| crystal | symmetry | system | method | volume [Å^3/atom] | expt. |
|---|---|---|---|---|---|
| hafnium niobium molybdenum nitride HfNb3Mo2N6 | No. 156 | - | r²SCAN | 10.6 | - |
| osmium germanide Os3Ge | No. 194 | - | HSE06 | 14.0 | - |
| hafnium zirconium cobalt silicide HfZrCoSi2 | No. 12 | - | r²SCAN | 15.7 | - |
| tantalum silicide Ta3Si2 | No. 127 | - | HSE06 | 15.6 | - |
| intermetallic Y4In5Ga2 | No. 10 | - | r²SCAN | 24.8 | - |
| CrPd3Au | C2/c | - | r²SCAN | 15.3 | - |
| protactinium tin germanide PaSn2Ge | No. 123 | - | r²SCAN | 23.0 | - |
| CaBiS2Cl | No. 12 | - | AM05 | 26.4 | - |
| intermetallic Zr3CoNi2Ga3 | No. 189 | - | BEEF-vdW | 15.9 | - |
| Ba2CaSeO6 | No. 225 | - | PBE0 | 13.7 | - |
| intermetallic La3Pd7Ag2 | No. 166 | - | r²SCAN | 19.7 | - |
| GeSb2Se5 | P-1 | - | HSE06+D3 | 25.7 | - |
| calcium copper oxide Ca7Cu17O24 | No. 6 | - | r²SCAN | 11.9 | - |
| GaB2NAs2 | No. 156 | - | HISS | 12.8 | - |
| niobium palladium antimonide NbPd14Sb | No. 123 | - | r²SCAN | 15.3 | - |
| Ag3SO4F | No. 215 | at 8 GPa | HISS | 12.8 | - |
| intermetallic NbVW4 | No. 123 | - | r²SCAN | 15.7 | - |
| intermetallic MgCu2In2 | No. 59 | - | r²SCAN | 18.4 | - |
| ScAlO3 perovskite | - | - | SCAN | 9.2 | volume = 9.30 Å³/atom (diffraction) |
| MgRuGa | I4mm | - | r²SCAN | 15.3 | - |
| intermetallic La2In | No. 187 | - | r²SCAN | 33.3 | - |
| intermetallic Ca2Ag9Sn | No. 166 | - | r²SCAN | 20.9 | - |
| CsHgN3O6 | No. 146 | - | PET-OMat-S (machine-learned potential) | 16.8 | - |
| Ga3InN3As | No. 156 | - | MACE-MPA-0 (machine-learned potential) | 17.0 | - |